r²SCAN gives rock-salt LaTe a volume of 34.3 Å³/atom. As measured, it has a volume of 33.32 Å³/atom (diffraction).
PW91 predicts that NaTl-type LiZn (space group Fd-3m) has a volume of 14.6 Å³/atom. Experiment gives LiZn (Fd-3m) a volume of 15.14 Å³/atom (diffraction).
r²SCAN gives wolframite-type ScTaO4 (space group P2/c) a volume of 11.6 Å³/atom.
PET-OMat-S (machine-learned potential) gives tetragonal cobalt manganese titanium antimonide Co4Mn2TiSb (space group P4/nmm) (superlattice period 2 + 2) a volume of 13.0 Å³/atom.
r²SCAN+U predicts that cubic cesium cobalt oxide Cs2Co2O5 (space group P-43m) has a volume of 22.2 Å³/atom.
vdW-DF-cx gives orthorhombic SbSeBr (space group Pnma) a volume of 28.1 Å³/atom.
GGA-PBEsol gives orthorhombic Al4PSb3 (space group Pmm2) a volume of 26.7 Å³/atom.
r²SCAN+rVV10 gives orthorhombic barium gallium selenide BaGa2Se4 (space group Cccm) a volume of 28.6 Å³/atom.
r²SCAN predicts that cubic ThZrPt intermetallic (space group F-43m) has a volume of 26.8 Å³/atom.
r²SCAN gives monoclinic iridium silicide Ir4Si5 (space group P21/m) a volume of 14.5 Å³/atom.
HSE06+D3 predicts that orthorhombic lithium strontium antimonide LiSrSb (space group Pnma) has a volume of 25.3 Å³/atom. In experiments on it, the volume is 27.29 Å³/atom (diffraction).
r²SCAN predicts that LuCu4Be (space group R3m) has a volume of 13.1 Å³/atom.
GGA-PBE predicts that tetragonal cesium telluride Cs2Te (space group P4/nmm) has a volume of 55.8 Å³/atom.
PBE+rVV10L gives VWN2 (space group Pmm2) (-0.8% uniaxial strain along [001]) a volume of 9.4 Å³/atom.
r²SCAN predicts that cubic Ni2FeGa intermetallic (space group Fm-3m) has a volume of 11.6 Å³/atom.
MACE-MPA-0 (machine-learned potential) predicts that tr3-CaSi2 has a volume of 22.0 Å³/atom. In experiments on CaSi2 (P-3m1), the volume is 22.25 Å³/atom (diffraction).